First-principles data

compound	space group	method	E_form [eV per atom]	measured
monoclinic Ag3CsS2	No. 12	DFT-r2SCAN	-0.51	-
hexagonal WO2 (tungsten dioxide)	No. 194	HSE06+D3	-1.83	WO2 (P21/c): formation enthalpy = -589.6 kJ/mol (298 K, Kubaschewski thermochemical tables)
SrRh6As4	P-6m2	DFT-r2SCAN	-0.69	-
1T-titanium disulfide	-	optB86b-vdW	-1.40	formation enthalpy = -400.8 kJ/mol (298.15 K)
cubic ScRb3Cl6	No. 225	r²SCAN+rVV10	-2.38	-
orthorhombic Nb2B	No. 63	DFT-r2SCAN	-0.55	-
ZrSn(BO3)2	R-3	r²SCAN+rVV10	-2.66	-
hexagonal Nb2Sr2Ba2O9	No. 176	r²SCANh	-3.17	-
triclinic PCl6	No. 2	r²SCAN+D4	-0.68	-
Zr3Os4Si2	P-6	DFT-PBE	-0.56	-
NaIrS2	P63/mmc	DFT-r2SCAN	-0.84	-
trigonal AlAu7AgCu2O2	No. 156	r²SCAN+rVV10	-0.70	-
monoclinic RuCuBa4O8	No. 12	DFT-r2SCAN	-2.19	-
trigonal B2O3 (boron oxide)	No. 145	DFT-r2SCAN	-2.49	B2O3 (phase not stated): formation enthalpy = -1273.5 kJ/mol (298.15 K)
cubic BiMgLi2	No. 216	DFT-r2SCAN	-0.30	-
cubic Ga3Fe9Ti4	No. 221	DFT-PBE	-0.30	-
Li2Mg2In	R-3m	DFT-r2SCAN	-0.19	-
tetragonal PtTa5B2	No. 140	DFT-PBE	-0.52	-
TlCuF3	I4/mcm	DFT-r2SCAN	-1.91	-
monoclinic TiAlAc2O6	No. 12	r²SCAN+U	-3.62	-
monoclinic InLi5B3	No. 12	DFT-r2SCAN	-0.24	-
monoclinic Ni2PtPdIr4Si8	No. 8	DFT-PBE	-0.64	-
orthorhombic AlGaLi	No. 63	DFT-r2SCAN	-0.19	-
Ga4P3SCl	Pmn21	r²SCAN+D4	-0.71	-